rev-vdW-DF2 predicts that BeICl (I212121, no. 24) has an average volume per atom of 26.9 Å^3/atom. Measurements on K4HgP2 (R-3m) find a volume of 35.78 Å³/atom (diffraction). PBEsol gives K4HgP2 (R-3m) an average volume per atom of 34.9 Å^3/atom. r2SCAN+rVV10 gives TiPtZn2 (F-43m) an average volume per atom of 14.4 Å^3/atom. In experiments on Ag (P63/mmc), the volume is 17.81 Å³/atom (diffraction). vdW-DF-C09 gives 2H-Ag an average volume per atom of 16.9 Å^3/atom. Measurements on AgIn2 (I4/mcm) find a volume of 22.17 Å³/atom (diffraction). PET-OMAD-S (machine-learned potential) predicts that φ-AgIn2 (I4/mcm) has an average volume per atom of 21.7 Å^3/atom. LDA gives δ-Ni2Al3 (P-3m1) an average volume per atom of 13.1 Å^3/atom. MEAM (force field) gives Pt2Al3 (P-3m1, no. 164) ((0001) plane strained biaxially by +1.5%) an average volume per atom of 16.6 Å^3/atom. Experimentally, PbO (P4/nmm) has a volume of 19.68 Å³/atom (77 K, diffraction). HSE06 predicts that PbO (Fm-3m, no. 225) has an average volume per atom of 17.7 Å^3/atom. PET-MAD-S 1.6 (machine-learned potential) gives GaBP2 (P-4m2, no. 115) an average volume per atom of 15.6 Å^3/atom. r2SCAN+U gives ZnMnO2 (Cm, no. 8) an average volume per atom of 12.6 Å^3/atom. r2SCAN+rVV10 gives ZrBeSi (P63/mmc, no. 194) an average volume per atom of 14.5 Å^3/atom. r2SCAN gives Li2IrAl (F-43m, no. 216) an average volume per atom of 13.1 Å^3/atom. r2SCAN predicts that SrYPt2As2 (P63/mmc, no. 194) has an average volume per atom of 22.0 Å^3/atom. PBE predicts that GeSi3 (P-4m2, no. 115) ((110) plane strained biaxially by +2.4%) has an average volume per atom of 21.9 Å^3/atom. HSE06+D3 predicts that MgCdS2 (P-4m2, no. 115) has an average volume per atom of 23.1 Å^3/atom. HSEsol gives ZrICl (Pnma, no. 62) an average volume per atom of 27.8 Å^3/atom.